Formula	Symmetry	measured	Method	Volume per atom [A^3/atom]
Mo2S3	P21/m	volume 16.48 Å³/atom (diffraction)	r2SCAN+rVV10	16
ZrNi2Zn	P63/mmc	-	DFT-PBEsol	14